DFT results

MoOF4 (space group #15) was studied in BEEF-vdW, where its energy of formation equals -2.53 eV/atom. As measured, MoOF4 (P21/c) has a formation enthalpy of -1380 kJ/mol (alkaline hydrolysis calorimetry).

Y5Mo2O12 (space group #5) was studied in r²SCAN+U+rVV10, where its energy of formation equals -3.35 eV/atom.

corundum-type Mg4Ta2O9 was studied in HSE06, where its energy of formation equals -2.93 eV/atom.

Ba3Lu2O7 (space group #139) was studied in r2SCAN, where its energy of formation equals -3.00 eV/atom.

Rb3Au3Bi2 (space group #166) was studied in r²SCAN+rVV10, where its energy of formation equals -0.41 eV/atom.

Zr3NbC2N2 (space group #187) was studied in HSE06 (remark: doubtful: it includes the strain energy of another functional's geometry), where its energy of formation equals -1.27 eV/atom.

CaAgMgSi2 (space group #119) was studied in SCAN (remark: doubtful: it includes the strain energy of another functional's geometry), where its energy of formation equals -0.36 eV/atom.

Within PBEsol, MgTl2SiSe4 (space group #121) is found to have an energy of formation of -0.64 eV/atom.

LiMgAlH6 (space group #150) was studied in r²SCAN+rVV10, where its energy of formation equals -0.26 eV/atom. Experiment gives LiMgAlH6 (P321) a formation enthalpy of -186.4 kJ/mol, or -0.2147 eV/atom.

Within r²SCAN+rVV10, Pt3Bi4Te2 (space group #157) is found to have an energy of formation of -0.31 eV/atom.

Within PET-OMat-S (machine-learned potential), MnZn3S2Te2 (space group R-3m) is found to have an energy of formation of -0.30 eV/atom.

Within r2SCAN, BeAl2C2 (space group P63/mmc) is found to have an energy of formation of -0.11 eV/atom.

Within r2SCAN, Zr2Pt2GaP (space group I-42d) is found to have an energy of formation of -1.13 eV/atom.

Within r²SCAN+rVV10, corrected for spin-orbit coupling, pyrite-type MnTe2 is found to have an energy of formation of -0.40 eV/atom. In the lab, it shows a formation enthalpy of -124.7 kJ/mol (powder, 298 K, EMF with liquid electrolyte).

HgF (space group #139) was studied in LDA, where its energy of formation equals -1.30 eV/atom. In experiments on it, the formation enthalpy is -485 kJ/mol for Hg2F2, or -1.26 eV/atom (298 K).

Within r2SCAN, TlAgCd2Se4 (space group #82) is found to have an energy of formation of -0.50 eV/atom.

ordered Mg0.5Zn0.5Ag3 (space group #187) was studied in r2SCAN, where its energy of formation equals -0.06 eV/atom.

Within r2SCAN, Ca5Pd3 (space group #140) is found to have an energy of formation of -0.58 eV/atom.

Co5O8 (space group #216) was studied in r2SCAN, where its energy of formation equals -1.22 eV/atom.

Within r2SCAN, Zr2Nb2Zn (space group R-3m) is found to have an energy of formation of 0.02 eV/atom.

Within r²SCAN+rVV10, a disordered solid solution of Cd0.75Sn0.25Se (space group #186) (remark: The cell didn't keep the structure that is given, since its atoms moved up to 1.1 Å from their sites, so its values are those of a distorted form) is found to have an energy of formation of -0.59 eV/atom.

SrFeN2 (space group #2) was studied in r2SCAN, where its energy of formation equals -0.57 eV/atom.

ordered ScAgCuIn0.5Ga0.5 (space group #115) (SL with (m, n) = (2, 2)) was studied in HSE06, where its energy of formation equals -0.34 eV/atom.

Within LDA, SrAl2S4 (space group I422) is found to have an energy of formation of -1.58 eV/atom.